First-principles data

According to LDA, AlCu2 (#71) (on the lattice of NiCu2) has a calculated band gap of 0.00 eV.
According to r2SCAN, La3MnO3NTe (#129) has a largest atomic moment of 2.61 μB, a magnetisation of 0.00 T, a size of the spin polarisation at Fermi level of 0.0 % and a lead of parallel spins over the best other order of -111 meV per magnetic atom.
According to LDA, antifluorite Rb2S (#225) (at 4 GPa) has a lowest optical phonon at the zone centre (negative if imaginary) of 104.8 cm⁻¹, a mean electronic relative permittivity of 3.542, a long-wavelength refractive index (mean over directions) of 1.882 and a birefringence (extraordinary less ordinary index) of 0.000.
At the rVV10 level, Hf2RuNi(110) surface (#225) (11.4 Å film) (remark: doubtful) shows a density of states within about 0.2 eV of the Fermi level of 0.747 states/eV per atom.
In experiments on ZnSe (F-43m), the volume is 22.55 Å³/atom (diffraction). At the r2SCAN level, zinc-blende ZnSe (F-43m) shows a volume of 22.8 Å³ per atom.
At the r2SCAN level, RbBrF6 (#166) shows a net moment of 0.00 μB per atom.
According to r2SCAN, B1 BaS (-0.5% biaxial strain in the (001) plane) has a hole mass (harmonic mean over directions) of 0.622 m_e, an energy relative to the unstrained cell of 0.673 meV/atom and a mean in-plane stress, positive in tension of -0.559 GPa.
According to r2SCAN, BaGdCuTe3 (#63) has an energy of formation of -1.47 eV per atom.
At the r2SCAN+rVV10, an upper bound level, K5Ti3O6F5 (#11) shows a depth of the polar well of 0.0 meV per atom and a barrier to reversing the polarisation of 0.0 meV per atom.
At the r2SCAN level, AuGa2 (#225) shows a lowest optical phonon at the zone centre (negative if imaginary) of 137.6 cm⁻¹.
According to r2SCAN+rVV10, CaNH (#160) has a volume of 11.1 Å³ per atom.
At the r2SCAN with independent particles and optB86b-vdW's gap, where absorption reaches 1 per μm level, GeAs4Te7 (#164) (remark: by direct transitions alone, 0.16 eV above the indirect gap) shows a photon energy at which absorption reaches 1 per μm of 0.32 eV.
According to rev-vdW-DF2, CuInCl4 (#82) has a net moment of 0.00 μB per atom.
According to r2SCAN, GaAs doped to 10^16.6 cm⁻³ with zinc and grown at 500 °C with the anion chemical potential a fraction 1 of the way from the anion-poor to the anion-rich limit has a log10 of the holes per cm³ of 16.59, an acceptor level of 0.0222 eV, a log10 of the solubility per cm³ of 19.65 and a supersaturation of -0.880 eV.
At the r2SCAN level, Ni2P2O7 (C2/m) shows a calculated least direct gap of 2.83 eV.
Measurements on CuCr2Se3Br (phase not stated) find a saturation moment per atom of 0.749 μB (4 K, at 10 kOe). According to r2SCAN, CuCr2Se3Br (#46) has a largest atomic moment of 2.98 μB, a magnetisation of 0.48 T and a lead of parallel spins over the best other order of 27.6 meV per magnetic atom.
According to SevenNet-0 (machine-learned potential), PdIn (Pm-3m) has a volume of 18.1 Å³ per atom.
At the r2SCAN level, Hg9Te5 (P3m1) shows a volume of 33.5 Å³ per atom.
Experiment gives CoGa (Pm-3m) a formation enthalpy of -71 kJ/mol (B2). According to r2SCAN, CsCl-type CoGa has an energy of formation of -0.19 eV per atom.
According to r2SCAN+rVV10, Cs3CuO3 (#12) has a density of 5.41 g/cm³, an energy above competing phases of 77 meV/atom and a cohesive energy of 3.29 eV/atom.
At the PBEsol level, Ca2PI (R-3m) (at 4 GPa) shows a change in volume of -8.621 %.
Experiment gives unstrained AlN (phase not stated) a static permittivity of 8.5 (ceramic, liquid-phase sintered). At the PBEsol level, AlN (Fm-3m) (+2% biaxial strain in the (111) plane) shows a static permittivity of 21.0.
According to r2SCAN, ThZn4 (#139) has a resistivity at 300 K of a square wire 8 nm wide in r2SCAN of 35.4 μΩ cm.
According to PET-MAD, harmonic, on a structure that the potential relaxed and DFT didn't, ScZnAl (#74) has a lowest optical phonon at Γ (negative if imaginary) by a learned potential of 125 cm⁻¹, a highest phonon at Γ without the LO shift by a learned potential of 409 cm⁻¹, a lowest phonon among the waves that double the cell (negative if imaginary) by a learned potential of 100 cm⁻¹, a most imaginary phonon (negative, or 0 if there is none) by a learned potential of 0 cm⁻¹, a top of the phonon spectrum by a learned potential of 409 cm⁻¹ and a mean phonon frequency by a learned potential of 198 cm⁻¹.
At the PBEsol level, WSiC2 (#156) shows an energy of formation of 0.29 eV per atom.
At the DD-RSH-CAM with spin-orbit coupling level, Rb2CaMgI6 (#225) shows a calculated band gap of 4.76 eV.
Experiment gives LaMnO3 (Pnma) a density of 6.84 g/cm³. According to r2SCAN+U, LaMnO3 (#14) has a density of 6.59 g/cm³.
At the LDA level, HfSnS2Se2 (P2/m) (remark: without LO-TO splitting) shows a top optical phonon of 309 cm⁻¹.
At the HSE06 level, TlAgS (#63) shows a calculated least direct gap of 1.59 eV.
At the r2SCAN level, Lu3Mg2ZnGa3 (#38) shows a volume of 20.2 Å³ per atom.
At the r2SCAN level, NbNi2Si2 (#139) shows a density of 6.93 g/cm³, an energy above competing phases of 43 meV/atom, a cohesive energy of 5.61 eV/atom and a states at Fermi level of 0.50 per eV per atom.
According to r2SCAN, Ir2Sb (#225) has a bulk modulus of 218 GPa.